DFT results

crystal	space group	system	functional	remark	result	expt.
trigonal Co$_{2}$AlSi$_{2}$(11-20)/W(110) (Im-3m), coincidence cell 3	-	-	r²SCAN+rVV10	-	work of separation W$_{sep}$ 4.71 J m-2; minimum atom–atom distance between film and substrate 2.55 Å; contact potential V$_{c}$ 0.0293 eV	-
A15 vanadium-gallium	-	-	AM05	-	V spin moment 0.00 Bohr magnetons	-
Sr$_{3}$In$_{11}$	#71	neutral strontium vacancy, 4i, frac. coords. 0 0 0.31, μ_Sr at the Sr-rich limit	r²SCAN	-	unrelaxed defect formation energy 2.47 eV	-
CuGeAsS	#160	-	HSE06	-	computed energy band gap 0.34 eV	-
Y2NiAl4Si2	I4/mmm	-	GGA-PBEsol	-	cell volume per atom 17.6 Å3/atom	-
CaTiO3	Cmcm	(110) surface, ending in 2 O over O and, on the other side, ending in 2 O over O and Ca	r²SCAN	-	averaged surface energy E$_{surf}$ 1.12 J m-2; average isotropic surface stress (positive = tensile) 1.3 N/m	-
Ti2MnFe	Fm-3m	-	r²SCAN	-	lightness (L*) 74; CIE a* -1; yellowness (b*) 4; CIE 1976 a,b chroma 4	-
Cr$_{4}$AgHgSe$_{8}$	#216	-	PET-OMat-S (machine-learned potential)	-	enthalpy of formation -0.45 eV per atom	-
Cs$_{2}$SeO$_{3}$ (caesium selenite)	#164	-	r²SCAN	-	enthalpy of formation -1.59 eV per atom	-
KNbO3	Pm-3m	-	rev-vdW-DF2	-	enthalpy of formation -2.71 eV per atom	KNbO3 (orthorhombic perovskite, Amm2): formation enthalpy = -1336 kJ/mol (powder, 298 K, oxide melt solution calorimetry with thermochemical cycle)
V$_{2}$Rh$_{5}$Ir	#38	-	r²SCAN	-	V 3d orbital occupancy per atom 3.8; band center ε_3d − E$_{F}$ of occupied V states -2.27 eV; Rh 4d orbital occupancy per atom 8.2; band center ε_4d − E$_{F}$ of occupied Rh states -3.28 eV; Ir 5d orbital occupancy per atom 7.8; band center ε_5d − E$_{F}$ of occupied Ir states -3.64 eV	-
HfTiAs2Te2	Imm2	-	r²SCAN	-	electric field gradient V$_{zz}$ at Hf -9.55 ×10²¹ V/m²; η$_{Q}$(Hf) 0.28; unsigned quadrupole coupling constant (QCC) of Hf 778 MHz; frequency of the uppermost Hf NQR line 165 MHz; electric field gradient V$_{zz}$ at Ti -2.26 ×10²¹ V/m²; η$_{Q}$(Ti) 0.01	-
Pd$_{2}$CuGa	#123	-	r²SCAN	-	cell volume per atom 13.8 Å3/atom	-
Cr$_{2}$N (chromium heminitride)	#13	-	r²SCAN	-	unsigned quadrupole coupling constant (QCC) of N 0.321 MHz; frequency of the uppermost N NQR line 0.280 MHz	-
HfSn$_{2}$SiO$_{8}$	#119	neutral silicon vacancy, cell size N$_{atoms}$ = 48	r²SCAN	-	mean outward relaxation of the nearest neighbours around the defect 0.399 Å; largest displacement of a host atom 0.453 Å	-
TiRhSi	Pnma	-	r²SCAN	-	Drude plasma frequency in the a direction 2.3 eV; ω$_{p}$ (E ∥ b) 2.8 eV; c-axis plasma frequency 3.1 eV	-
luzonite-type In3GaAs4	P-43m	electrons	HSE06+SOC	-	(S²σ/τ)_max at room temperature 0.68 ×10¹⁰ W/(m K² s); (S²σ/τ)_max at T = 600 K 1.9 ×10¹⁰ W/(m K² s); (S²σ/τ)_max at T = 900 K 4.3 ×10¹⁰ W/(m K² s)	-
Rb$_{3}$TlTe$_{2}$	#72	-	r²SCAN+rVV10	-	electron effective mass along [010] 0.74 m_e; effective mass of electrons along the crystallographic c axis 0.80 m_e; electron mass parallel to the a-axis 2.4 m_e	-
BiNi$_{2}$SnO$_{6}$	#146	-	r²SCAN+U	-	net magnetization 0.00 μB/atom	-
Ba$_{2}$TbReO$_{6}$	#225	-	r²SCAN	-	real part of the relative permittivity at 633 nm 2.7; ε″(633 nm) 0.06	-
Ti$_{3}$Cr$_{2}$C$_{2}$N$_{3}$	#160	-	r²SCAN	doubtful: it includes the strain energy of another functional's geometry	enthalpy of formation -1.11 eV per atom	-
C$_{22}$H$_{24}$CuN$_{4}$O$_{4}$ (11-1) surface	#2	terminated by O (out of CONH), with a half layer of C$_{2}$O$_{2}$H$_{4}$, 2 C, CH$_{3}$, CNH (out of CONH) and CH beneath	r²SCAN+rVV10	-	surface energy 0.35 J m-2	-
HfZr$_{2}$SiO$_{8}$	#59	-	GAM	doubtful	electron band mass 1.11 m_e	-
spinel Y$_{2}$CdS$_{4}$	-	-	an optimally tuned hybrid with spin-orbit coupling	-	computed energy band gap 2.72 eV	-